{"formula": "As7Cs3", "sg": "P1", "xc": "r2SCAN meta-GGA", "average volume per atom [Å³ per atom]": 40, "experiment": "As7Cs3 (Pbca): volume = 36.98 Å³/atom (diffraction)"}
{"formula": "Br7Si3", "sg": "R-3", "xc": "r2SCAN+D4", "theoretical density [g/cm3]": 3.47, "signed distance to the hull of all other phases (positive above) [meV/atom]": 202}
{"formula": "ZrPt5GaAl", "sg": "I4mm", "xc": "r2SCAN meta-GGA", "signed distance to the hull of all other phases (positive above) [meV/atom]": 39, "electronic density of states at the Fermi level N(E_F) [per eV per atom]": 0.15}
{"formula": "MnNiP", "sg": "P-62m", "xc": "DFT (PBE)", "maximum on-site magnetic moment [μ_B]": 2.52, "magnetic polarization J [T]": 0.00, "unsigned degree of spin polarisation at E_F [%]": 0.0, "FM stabilisation energy against the most favourable competing order [meV per magnetic atom]": -19}
{"formula": "rock-salt YSe", "sg": "Fm-3m", "xc": "DFT (PBE)", "remark": "without LO-TO splitting", "highest phonon wavenumber at q = 0 (without LO–TO splitting) [1/cm]": 200}
{"formula": "AcSe2Tl", "sg": "Amm2", "xc": "HSEsol", "calculated E_g^dir [eV]": 1.27, "theoretical density [g/cm3]": 8.70, "signed distance to the hull of all other phases (positive above) [meV/atom]": 59}
{"formula": "wurtzite MgSe", "case": "at 4.5 gigapascals", "xc": "DFT-LDA", "calculated band gap [eV]": 2.8, "experiment": "MgSe (zinc blende, F-43m) at ambient pressure: band gap = 4.05 eV (300 K)"}
{"formula": "Be3F12Sc2", "sg": "P213", "xc": "DD-r2SCANH", "bandgap difference (lowest direct − fundamental, DD-r2SCANH) [eV]": 0.00}